Experimental results

HPd (Fm-3m, 8 atoms per cell, diffraction) by measurement -> unit cell volume 68 Å³
Y3Al5O12 (Ia-3d, Z = 8) by measurement -> unit cell volume 1730 Å³
GaN (P63mc, 4 atoms per cell, 300 K) by measurement -> unit cell volume 45 Å³
NaCoPO4 (P21/c, 28 atoms per cell, 150 K, diffraction) by measurement -> unit cell volume 385 Å³
USb (Fm-3m, Z = 4, diffraction) by measurement -> unit cell volume 237 Å³
TiB2 (P6/mmm, Z = 1) by measurement -> unit cell volume 26 Å³
Fe3O4 (spinel, Fd-3m, 56 atoms per cell, X-ray diffraction) by measurement -> unit cell volume 595 Å³
NdMn2Ge2 (ThCr2Si2 type, I4/mmm, 10 atoms per cell, powder, X-ray diffraction) by measurement -> unit cell volume 184 Å³
AgAlO2 (R-3m, hexagonal axes, Z = 3) by measurement -> unit cell volume 132 Å³
BaLi2(CdGe)2 (R-3m, hexagonal axes, Z = 3, single crystal, 200 K, single-crystal X-ray diffraction) by measurement -> unit cell volume 477 Å³
SiO2 (high cristobalite, P213, 24 atoms per cell, 1573 K) by measurement -> unit cell volume 365 Å³
Nd2NiO4 (I4/mmm, Z = 2, diffraction) by measurement -> unit cell volume 181 Å³